Simulation summary

compound, symmetry, case, method, remark, result, experimental value
Ag3ScGa2Se6, I-4, -, HSE06 hybrid DFT, -, theoretical band gap 2.02 eV, -
Cd2MgS2Te, P3m1, -, MS1, -, volume 27.8 Å³/atom, -
silver hexafluorotantalate (AgTaF6), P42/mcm, conduction electrons, r²SCAN with spin–orbit coupling, "The electrons are so heavy that they may hop rather than move in bands, which the calculation assumes", Seebeck coefficient at 900 K (doping 1e+18 per cm³) -842 μV/K; Seebeck coefficient at 900 K (doping 1e+19 per cm³) -643 μV/K; Seebeck coefficient at 900 K (doping 1e+20 per cm³) -445 μV/K; Seebeck coefficient at 900 K (doping 1e+21 per cm³) -248 μV/K, -
Ba2GaBiO, P21/m, -, r²SCAN+rVV10, -, elastic constant (C46) 3.8 GPa, -
Ca4SnSb, P4/mmm, -, r2SCAN meta-GGA, -, states at the Fermi level per eV per atom of its element (Ca 3d) 0.61; states at the Fermi level per eV per atom of its element (Sn 5s) 0.009; states at the Fermi level per eV per atom of its element (Sn 5p) 0.051; states at the Fermi level per eV per atom of its element (Sb 5s) 0.006; states at the Fermi level per eV per atom of its element (Sb 5p) 0.023, -
Cs3Sr2CaF9, P-3m1, -, r2SCAN meta-GGA, -, field gradient Vzz (Sr) -0.30 ×10²¹ V/m²; field gradient's asymmetry (Sr) 0.00; quadrupole coupling size (Sr) 2.19 MHz; highest NQR line (Sr) 0.365 MHz; field gradient Vzz (Ca) 0.195 ×10²¹ V/m²; field gradient's asymmetry (Ca) 0.00, -
Cs2NbCl4F2, C2/m, -, HSE06 hybrid DFT, -, theoretical band gap 2.56 eV, -
Rh3PtAl4, Pmmm, -, r2SCAN meta-GGA, without LO-TO splitting, top optical phonon 340 cm-1, -
NbSi2C3, P3m1, at 3 GPa, r2SCAN meta-GGA, -, volume 11.4 Å³/atom, -
mercury(I) bromide (HgBr), I4/mmm, -, MACE-MPA-0+D3(BJ) (machine-learned potential), -, volume 31.6 Å³/atom, volume 30.00 Å³/atom (diffraction)
TiPd2Cu2, C2/m, -, r2SCAN meta-GGA, -, states at the Fermi level 0.50 per eV per atom, -
CaPd2Cu3, P6/mmm, -, r2SCAN meta-GGA, -, resistivity times mean free path along worst axis 13.8 ×10⁻¹⁶ Ω m², -
bismuth telluride chloride (BiTeCl), P63mc, geometry from r2SCAN plus rVV10 nonlocal correlation, G₀W₀@r²SCAN, -, theoretical least direct gap 2.17 eV, "band gap 0.77 eV (an absorption edge that doping may raise slightly, at 5 K, by infrared transmission, on thin flakes)"
Cu2SrSnSe4, I-42m, at 2 GPa, TPSSh, -, volume 23.6 Å³/atom, -
PtAg15, P-6m2, -, r2SCAN meta-GGA, -, theoretical band gap with spin-orbit coupling 0.00 eV, -
CsRb3Se2, Pmc21, -, r²SCAN+rVV10, -, mean on site force constant (Cs) 24 N/m; mean on site force constant (Rb) 30 N/m; mean on site force constant (Se) 42 N/m, -
Gd(OH)2I, P21/m, -, r²SCAN+rVV10, -, effective density of valence states at 300 K 4.1e+19 per cm³; distance to the next valence band of its spin 0.04 eV, -
Co2PdNi, I-4m2, -, PBEsol+DMFT, -, largest lasting moment of a d shell in the paramagnet 1.606 μB; largest instantaneous moment of a d shell 1.878 μB, -
Pt2Si(112) contact on RbAgO(100), -, -, r²SCAN+rVV10 with HSE06 band edges, this method failed a lab check: a barrier's change between two metals on one substrate, electron barrier 1.75 eV; hole barrier 1.13 eV, -
Pr2CBr, P63/mmc, -, r2SCAN meta-GGA, -, volume 24.1 Å³/atom, -
Pt7Pb, Fm-3m, "+2% biaxial strain in (110), no Poisson relaxation", DFT (PBEsol), -, "energy relative to the unstrained cell 19.00 meV/atom; mean in-plane stress, positive in tension 9.140 GPa", -
TlNdSe2, R-3m, -, r²SCAN+rVV10, -, energy of formation -1.58 eV/atom, -
La6BiAs2Se3, C2/m, -, r²SCAN+rVV10, -, states at Fermi level with spin-orbit coupling 0.40 per eV per atom, -
Nd2MoN4, Fddd, -, r²SCAN shifted to the HSE06 gap, -, refractive index at 589 nm (along a) 2.86; refractive index at 589 nm (along b) 2.95; refractive index at 589 nm (along c) 2.75, -
AlGaAs2(100) [zincblende (110)]/ZnSnAs2(110), -, -, r²SCAN+rVV10, not checked against measurements, valence offset (film less substrate) -0.41 eV; conduction offset (film less substrate) 0.69 eV, -
brannerite-type magnesium metavanadate(001) surface, -, -, r2SCAN meta-GGA, -, surface energy 0.52 J/m2, -
KAgNiCl6, P312, -, r²SCAN+U+rVV10 shifted to the HSE06 gap, -, theoretical onset above band gap 0.20 eV; onset of direct absorption at 10 per μm 1.91 eV; direct absorption at 589 nm 33 per μm; efficiency of an ideal solar cell 0.5 μm thick by direct absorption 23.9 %, -
PoCl6F2, P-1, -, r²SCAN+rVV10, -, electron mass (at 13° from a) 0.51 m_e; electron mass (at 17° from the normal to the ab plane) 0.67 m_e; electron mass (normal to the ac plane) 7.3 m_e, -
orthorhombic strontium zirconium oxide, Pnma, -, vdW-DF2, -, energy of formation -3.68 eV/atom, "formation enthalpy -1767.3 kJ/mol, or -3.6634 eV/atom (298 K)"
Zn2(SeO3)F2, Pnma, -, r2SCAN meta-GGA, -, field gradient Vzz (F) -6.60 ×10²¹ V/m²; field gradient's asymmetry (F) 0.42, -
perovskite potassium vanadium trifluoride, Pm-3m, -, r²SCAN+U, has imaginary modes, most imaginary phonon frequency -34 cm-1; highest phonon frequency 563 cm-1; highest longitudinal phonon frequency at gamma 563 cm-1, -
perovskite calcium ruthenium trioxide, -, "wavelength: 633, thickness: 10", r2SCAN meta-GGA, -, redness a* -4; yellowness b* -10; chroma C* 11; share of sunlight that a flat surface absorbs 67 %; transmittance of daylight through a film 10 nm thick 70 %; width of the hyperbolic range of photon energy 0.00 eV, -